crystal	space group	system	functional	calculated optical gap E_opt [eV]	observed
TlTaS3	Pnma, no. 62	at the r²SCAN equilibrium geometry	r²SCAN with independent particles and HSE06's gap, where absorption reaches 1 per μm	1.31	band gap = 0.78 eV (chain structure of edge-sharing double octahedra, powder, optical measurement)